Calculated properties

[a learned potential, harmonic, on a structure that the potential relaxed and DFT didn't] Ti3N2H (R3m, #160): ω_upper/ω_lower of the lowest phonon gap (MLIP, 1 if none) = 1.46, vibrational zero-point energy calculated with a machine learning force field = 103.3 meV atom⁻¹, vibrational entropy at 298 K from a machine-learning potential = 76.8 J/(mol K)
[PBEsol] rutile stannic oxide (SnO2) (P4_2/mnm, #136), at 6 gigapascals: entropy at 298.15 K = 55.02 J/(mol K) [measured: SnO2 (P42/mnm) at ambient pressure: standard entropy = 49 J/(mol K) (298 K)]
[PBEsol, quasi-harmonic to first order, at constant pressure] PaAs (Fm-3m, #225): constant-pressure heat capacity at 300 K calculated with PBEsol = 50.0 J/(mol K)
[PBEsol, harmonic] Tm2MgGe2 (P4/mbm): PBEsol vibrational entropy S_vib at 298 K = 178.5 J/(mol K), minimum phonon wavenumber over wave vectors that double the unit cell (DFT-PBEsol, negative when imaginary) = 63 cm⁻¹, PBEsol maximum zone-center phonon frequency without the nonanalytic term = 261 cm⁻¹, PBEsol mean phonon frequency ⟨ω⟩ = 151 cm⁻¹, E_ZPE from PBEsol phonons = 28.0 meV atom⁻¹, PBEsol first phonon gap edge ratio (upper/lower, 1 if gapless) = 1.18
[a learned potential, harmonic, at constant volume, on a structure that the potential relaxed and DFT didn't] TaIrSn (Pnma, #62), element: Sn: harmonic heat capacity at 298 K by a learned potential = 72.0 J/(mol K)
[a learned potential, harmonic, on a structure that the potential relaxed and DFT didn't] LiCa3SbO6 (R-3c), element: Sb: ω_upper/ω_lower of the lowest phonon gap (MLIP, 1 if none) = 1.12, vibrational zero-point energy calculated with a machine learning force field = 62.3 meV atom⁻¹, vibrational entropy at 298 K from a machine-learning potential = 222 J/(mol K), centroid of the Sb partial VDOS from a machine-learned force field (MLFF) = 258 cm⁻¹, one-dimensional root-mean-square displacement of antimony at 298 K (MLIP) = 0.056 Å
[r2SCAN, harmonic] lithium zirconium nitride (Li2ZrN2) (P-3m1, #164): DFT (r2SCAN) vibrational entropy at T = 298 K = 71.0 J/(mol K), ω_min at cell-doubling q-points (r2SCAN, negative if imaginary) = 89 cm⁻¹, ω_max(Γ) (r2SCAN, no LO-TO splitting) = 639 cm⁻¹, avg. phonon freq. (DFT, r2SCAN) = 416 cm⁻¹, ZPVE (r²SCAN) = 77.4 meV atom⁻¹, softest unstable phonon frequency calculated with the r2SCAN functional (negative, or 0 if there is none) = 0 cm⁻¹
[PBEsol] CdHgS2 (P3m1, #156): lowest zone-center optical phonon frequency (negative if imaginary) = 32.74 cm⁻¹, orientation-averaged linear thermal expansion coefficient αL(300 K) = 3.173 ppm/°C, linear thermal expansion coefficient perpendicular to the c axis at 300 K = 2.474 ppm/°C, linear thermal expansion coefficient parallel to the c axis at 300 K = 4.572 ppm/°C, thermodynamic Grüneisen parameter γth at 300 K = 0.375, heat capacity Cp at 300 K = 93.36 J/(mol K)
[PBEsol] Au2Al3Ga (Pn-3m, #224): orientation-averaged linear thermal expansion coefficient αL(300 K) = 11.29 ppm/°C, thermodynamic Grüneisen parameter γth at 300 K = 1.751, heat capacity Cp at 300 K = 142.56 J/(mol K), entropy at 298.15 K = 196.14 J/(mol K)
[PET-OMAD-S (machine-learned potential)] Zn2SeTe (R3m, #160): entropy at 298.15 K = 155.04 J/(mol K)
[LDA] Li2MgIn (Fm-3m, #225): lowest zone-center optical phonon frequency (negative if imaginary) = 150.5 cm⁻¹, orientation-averaged linear thermal expansion coefficient αL(300 K) = 30.04 ppm/°C, thermodynamic Grüneisen parameter γth at 300 K = 1.556, heat capacity Cp at 300 K = 92.96 J/(mol K), entropy at 298.15 K = 116.36 J/(mol K)
[a learned potential, harmonic, at constant volume, on a structure that the potential relaxed and DFT didn't] LiPd4InGe (P4/mmm, #123), element: Li: harmonic heat capacity at 298 K by a learned potential = 162.4 J/(mol K)
[PBEsol] TiNbC2 (P4/mmm, #123): orientation-averaged linear thermal expansion coefficient αL(300 K) = 5.470 ppm/°C, thermodynamic Grüneisen parameter γth at 300 K = 1.712, heat capacity Cp at 300 K = 72.28 J/(mol K), entropy at 298.15 K = 58.48 J/(mol K)
[PBEsol, quasi-harmonic to first order, at constant pressure] Th2PtGe2 (P6_3mc, #186): constant-pressure heat capacity at 300 K calculated with PBEsol = 123.5 J/(mol K)
[PBEsol] TiNb3C4 (Pm-3m, #221): orientation-averaged linear thermal expansion coefficient αL(300 K) = 5.317 ppm/°C, thermodynamic Grüneisen parameter γth at 300 K = 1.768, heat capacity Cp at 300 K = 146.24 J/(mol K), entropy at 298.15 K = 124.48 J/(mol K)
[PBEsol] LuRu (Pm-3m, #221): orientation-averaged linear thermal expansion coefficient αL(300 K) = 9.057 ppm/°C, thermodynamic Grüneisen parameter γth at 300 K = 1.661, heat capacity Cp at 300 K = 50.32 J/(mol K), entropy at 298.15 K = 79.94 J/(mol K)
[PBEsol] w-boron nitride (BN): lowest zone-center optical phonon frequency (negative if imaginary) = 468.1 cm⁻¹, orientation-averaged linear thermal expansion coefficient αL(300 K) = 1.642 ppm/°C, linear thermal expansion coefficient perpendicular to the c axis at 300 K = 1.627 ppm/°C, linear thermal expansion coefficient parallel to the c axis at 300 K = 1.672 ppm/°C, thermodynamic Grüneisen parameter γth at 300 K = 0.828, heat capacity Cp at 300 K = 16.348 J/(mol K) [measured: linear thermal expansion coefficient = 2.7 10⁻⁶/K (wurtzite, 296 K), linear thermal expansion coefficient = 2.3 10⁻⁶/K (wurtzite, in the basal plane, 300 K), linear thermal expansion coefficient = 2.6 10⁻⁶/K (wurtzite, along c, 300 K), heat capacity = 16.51 J/(mol K) (w-BN (wurtzite), 300 K)]
[PBEsol] AlBN2 (P-4m2, #115): lowest zone-center optical phonon frequency (negative if imaginary) = 423.5 cm⁻¹, orientation-averaged linear thermal expansion coefficient αL(300 K) = 3.321 ppm/°C, linear thermal expansion coefficient perpendicular to the c axis at 300 K = 3.914 ppm/°C, linear thermal expansion coefficient parallel to the c axis at 300 K = 2.136 ppm/°C, thermodynamic Grüneisen parameter γth at 300 K = 1.002, heat capacity Cp at 300 K = 51.84 J/(mol K)
[r2SCAN, quasi-harmonic to first order, at constant pressure] α-MgH2 (P42/mnm): CP (r²SCAN, T = 300 K) = 35.1 J/(mol K) [measured: heat capacity = 35.4 J/(mol K) (298.15 K, evaluated compilation)]
[LDA] B2 MgPd: orientation-averaged linear thermal expansion coefficient αL(300 K) = 14.03 ppm/°C, thermodynamic Grüneisen parameter γth at 300 K = 1.919, heat capacity Cp at 300 K = 47.66 J/(mol K), entropy at 298.15 K = 62.92 J/(mol K)
[PBEsol] B2 RuAl (Pm-3m): orientation-averaged linear thermal expansion coefficient αL(300 K) = 7.866 ppm/°C, thermodynamic Grüneisen parameter γth at 300 K = 1.829, heat capacity Cp at 300 K = 45.86 J/(mol K), entropy at 298.15 K = 51.34 J/(mol K)
[a learned potential, harmonic, on a structure that the potential relaxed and DFT didn't] Ca3PN (Pnma, #62): ω_upper/ω_lower of the lowest phonon gap (MLIP, 1 if none) = 1.02, vibrational zero-point energy calculated with a machine learning force field = 44.1 meV atom⁻¹, vibrational entropy at 298 K from a machine-learning potential = 131.5 J/(mol K)
[LDA] zinc-blende cadmium(II) sulfide (CdS): orientation-averaged linear thermal expansion coefficient αL(300 K) = 2.675 ppm/°C, thermodynamic Grüneisen parameter γth at 300 K = 0.345, heat capacity Cp at 300 K = 46.04 J/(mol K), entropy at 298.15 K = 71.22 J/(mol K) [measured: CdS (P63mc): Grüneisen parameter = 0.49 (298 K), heat capacity = 47.6 J/(mol K) (300 K), standard entropy = 72.2 J/(mol K) (298.15 K, evaluated table of thermochemical data); CdS (hexagonal, P63mc): linear thermal expansion coefficient = 4 10⁻⁶/K (300 K)]
[PET-OMAD-S (machine-learned potential)] Zn4TeO3 (P-43m, #215): orientation-averaged linear thermal expansion coefficient αL(300 K) = 9.002 ppm/°C, thermodynamic Grüneisen parameter γth at 300 K = 1.144, heat capacity Cp at 300 K = 177.60 J/(mol K), entropy at 298.15 K = 233.12 J/(mol K)